According to SCAN+rVV10, tetragonal Zn5SSe4 in I-4 has a calculated electronic band gap of 1.90 eV. Experiment gives ZnS0.2Se0.8 (P63mc) a band gap of 2.84 eV (nanostructure, UV-vis absorption edge).
According to HSE06, monoclinic BaSbAs2 in C2/m has a calculated electronic band gap of 0.00 eV.
At the HSE06 level, tetragonal ZrThPb2O6 in P4bm shows a calculated electronic band gap of 3.53 eV.
According to HISS, tetragonal AgPtLa2 in P4/mmm (with the lattice vectors of Y2PtAg) has a calculated electronic band gap of 0.00 eV.
According to HSE06, the (110) surface of tetragonal Nb4Ta3 in I4/mmm (9.3 Å thick layer) has a calculated electronic band gap of 0.00 eV.
According to HSE06, triclinic C11H8ClN3O in P-1 has a calculated electronic band gap of 3.17 eV.
According to HSE06, a random alloy of Mo0.361W0.639Se2 in P63/mmc has a calculated electronic band gap of 1.45 eV.
According to B1WC, trigonal SrBa3Ge2O6 in P-3m1 (under biaxial strain of -1% in the (10-10) plane) has a calculated electronic band gap of 3.21 eV.
According to HSE06, cubic NaK3O in Pm-3m has a calculated electronic band gap of 0.07 eV.
According to r²SCAN+rVV10, monoclinic ThTe2At2 in C2/m has a calculated electronic band gap of 1.11 eV.
According to r2SCAN, monoclinic PtHf2Se3STe2 in Cm has a calculated electronic band gap of 0.32 eV.
At the HSE06 level, the (001) surface of orthorhombic VLuO3 in Pnma (10.3 Å thick layer) (remark: doubtful) shows a calculated electronic band gap of 2.11 eV.
According to HSE06+D3, triclinic C6H6In2F2O4 in P-1 has a calculated electronic band gap of 4.50 eV.
According to HSE06 with spin-orbit coupling, tetragonal Bi3Pb5 in I4/mcm has a calculated electronic band gap of 0.00 eV.
At the PBEsol level, triclinic GaInB2As4 in P1 (with the lattice vectors of InGaB2P4) shows a calculated electronic band gap of 0.00 eV.
At the HSE06 level, monoclinic C9H15NO3 in P21 shows a calculated electronic band gap of 5.94 eV.
At the DD-RSH-CAM level, stannite Cu2ZnSiTe4 in I-42m (at 3 GPa) shows a calculated electronic band gap of 1.28 eV. When Cu2ZnSiTe4 (tetragonal, I-42m) at ambient pressure is measured, the band gap is 1.47 eV.
According to HSE06, triclinic RbMnCl3·2H2O in P-1 has a calculated electronic band gap of 5.28 eV.
According to HSE06, rhombohedral ErCsS2 in R-3m (under biaxial strain of -1.2% in the (0001) plane) has a calculated electronic band gap of 3.00 eV.
At the HSEsol level, MnFeNi4GaSi in P4/mmm (1 + 1 superlattice) shows a calculated electronic band gap of 0.00 eV.
At the HSE06 level, monoclinic Cr3In2O8 in C2/m shows a calculated electronic band gap of 0.69 eV.
According to HSE06, rhombohedral NH4Zr2P3O12 in R3c has a calculated electronic band gap of 6.31 eV.
According to HSE06, C7H5N in Pc has a calculated electronic band gap of 4.45 eV.
At the HSE06 level, Sr4GaBi in C2/c shows a calculated electronic band gap of 0.00 eV.
According to PBEsol, triclinic PbCdCs2O4 in P1 has a calculated electronic band gap of 0.80 eV.
According to HSE06, monoclinic TiMnO4 in P2/c has a calculated electronic band gap of 2.97 eV.
At the HSE06 level, monoclinic Ru2AgRbO8 in C2/m shows a calculated electronic band gap of 0.46 eV.
According to PBEsol, YMn2O6 in P-31m has a calculated electronic band gap of 0.00 eV.
At the r2SCAN level, tetragonal ZnZr4Sb in P4/mcc shows a calculated electronic band gap of 0.00 eV.
At the HSEsol level, monoclinic V3CrP4 in Pm shows a calculated electronic band gap of 0.00 eV.
At the r2SCAN level, tetragonal Rh4La2Ge3As in P-4m2 shows a calculated electronic band gap of 0.00 eV.
According to r²SCANh, Yb2CdS4 in Fd-3m has a calculated electronic band gap of 1.02 eV. Experiment gives Yb2CdS4 (Fd-3m) an optical gap of 2.5 eV (spinel, approximate, optical absorption).